First-principles data

## Rb3V2Br9 (rubidium vanadium bromide) [P63/mmc, hexagonal]
r2SCAN+U+rVV10 results
4p-projected electron count per Rb site in the occupied bands: 6.0
VBM-referenced center of mass of the occupied Rb 4p partial DOS: -9.87 eV
3d-projected electron count per V site in the occupied bands: 3.5
VBM-referenced center of mass of the occupied V 3d partial DOS: -1.85 eV
4p-projected electron count per Br site in the occupied bands: 5.5
VBM-referenced center of mass of the occupied Br 4p partial DOS: -2.10 eV

## C15 NdIr2
r2SCANh results
volume per atom: 18.5 A^3/atom
expt.: volume 18.33 Å³/atom (diffraction)

## Ga2SiS [I-42d, tetragonal]
DFT (r2SCAN) results
NLO coefficient d_powder: 60.2 pm/V
d_max for E(2ω) ∥ E(ω): 82.2 pm/V
Miller's ratio: 0.077 pm/V

## Y6P2TeS3 [C2/m, monoclinic]
DFT (r2SCAN) results
unscreened Drude plasma energy: 3.34 eV
minimum Drude plasma frequency over polarization directions: 2.56 eV
lowest plasmon excitation energy: 2.10 eV
above-plasmon transparency window width: 0.00 eV
−ε′/ε″ (633 nm): 0.33
solar absorptance of an opaque sample: 48 %

## MnRu4Si3 [I4/mmm], on the lattice of MnRu4Ge3
DFT (r2SCAN) results
average DOS within approximately ±0.4 eV of the Fermi level: 0.398 states/eV per atom
largest single-site spin moment (m_max): 3.701 μB

## Ba4SrRh2Pd2Ge4H5F [Imm2, orthorhombic]
DFT (PBEsol) results
mass density: 6.14 g/cm3
density of states at the Fermi level: 0.27 per eV per atom

## Cs2RbInP2 [Ibam], Cs vacancy, in the growth that favours it most
r2SCAN+rVV10 with HSE06 band edges results
remark: further charges may be stable
E_form at the VBM (q = 0): 1.50 eV
E_form at the VBM (q = -1): 1.85 eV

## Cu5Si3 (copper silicide) [P21/m, monoclinic]
DFT (r2SCAN) results
E_form: -0.01 eV/atom

## La2MgNiO6 (lanthanum magnesium nickel oxide) [C2/m, monoclinic]
r2SCAN+U results
first-order pressure coefficient of the electronic gap: 13.8 meV/GPa
calculated slope of E_g versus the natural logarithm of volume: -2.30 eV
calculated derivative of the smallest direct gap with respect to ln V: -2.68 eV
inverse volume compressibility: 167 GPa

## CrTiO4(SO4) [P1, triclinic]
r2SCAN+SOC results
spin-orbit-induced spin splitting in the valence band: 2 meV
spin splitting of the conduction band: 0.00 meV

## barite-type barium selenate, hole carriers
r2SCAN+SOC results
remark: The holes are so heavy that they may hop rather than move in bands, which the calculation assumes
absolute Seebeck coefficient S(T = 600 K) at doping level N = 1e+18 cm⁻³: 825 uV/K
absolute Seebeck coefficient S(T = 600 K) at doping level N = 1e+19 cm⁻³: 626 uV/K
absolute Seebeck coefficient S(T = 600 K) at doping level N = 1e+20 cm⁻³: 428 uV/K
absolute Seebeck coefficient S(T = 600 K) at doping level N = 1e+21 cm⁻³: 234 uV/K

## La3BO3N2 [Pnma, orthorhombic], B vacancy (V(B)), in the growth environment that most promotes this defect
r2SCAN with HSE06 band edges results
E_form at the VBM (q = +3): 0.30 eV
E_form at the VBM (q = +2): 1.08 eV
E_form at the VBM (q = +1): 2.21 eV
E_form at the VBM (q = 0): 3.71 eV
E_form at the VBM (q = -2): 7.62 eV
E_form at the VBM (q = -3): 9.40 eV

## CsCoRuCl6 (cesium cobalt ruthenium chloride) [C2, monoclinic]
r2SCAN+U+rVV10 results
energy above hull (E_hull): 57 meV atom⁻¹
mass density: 3.21 g/cm3

## rhodium monosilicide (RhSi) [Pnma, orthorhombic], (001) surface, terminated by Si over Rh
DFT (r2SCAN) results
directionally averaged tensile surface stress: -0.8 N/m

## Y3ScPd4 [Pmmm]
DFT (r2SCAN) results
optical dielectric constant (real part, 633 nm): -6.3
imaginary part of the dielectric constant at a wavelength of 633 nm: 7.9

## Ag2ScBO4 [I-4, tetragonal]
vdW-DF-cx results
calculated minimum vertical band gap: 1.355 eV